First-principles data

## AlI7In2 (P1)
r²SCAN+rVV10 results
net magnetization: 0.0 μB/atom

## Na2BeO2 (Ibam)
an optimally tuned hybrid results
computed band-gap energy: 7.3 eV

## hexagonal close-packed lanthanum, -1.5% biaxial strain in the (10-10) plane
DFT (r2SCAN) results
atomic volume: 37 Å3/atom
expt.: unstrained La (Fm-3m): volume 37.03 Å³/atom (diffraction)

## niobium diphosphide (C2/m)
DFT (PBEsol) results
enthalpy of formation: -0.8 eV atom⁻¹

## copper(I) iodide (P-3m1)
r²SCAN+rVV10 results
enthalpy of formation: -0.2 eV atom⁻¹
expt.: CuI (marshite, F-43m): formation enthalpy -67.8 kJ/mol, or -0.351 eV/atom (298 K)

## ordered AlP0.2As0.6Sb0.2 (R3m), (11-20)-oriented surface, 8.1 Å film
DFT (LDA) results
remark: doubtful: it includes the strain energy of another functional's geometry
surface energy: 0.9 J m-2

## Co8Ge3Mn5 (Pm-3m)
DFT (r2SCAN) results
atomic volume: 11 Å3/atom

## Zn2Sn2AsP3 (R3m)
DFT (r2SCAN) results
crystallographic density D_x: 4.78 g/cm^3
decomposition energy ΔE_d (compound minus competing phases): 50 meV per atom
E_coh: 3.03 eV atom⁻¹

## HIY (R-3m)
r²SCAN+rVV10 results
crystallographic density D_x: 5.15 g/cm^3
decomposition energy ΔE_d (compound minus competing phases): -40 meV per atom
E_coh: 3.90 eV atom⁻¹
total density of states (TDOS) at E_F: 0.11 per eV per atom

## Li2CuF4 (P2/c)
DFT (r2SCAN) results
net magnetization: 0.0 μB/atom

## CuO6TiY2 (P21/m)
r²SCAN+U results
computed band-gap energy: 1.5 eV

## K2NaSb (P63mc)
DFT (LDA) results
atomic volume: 36 Å3/atom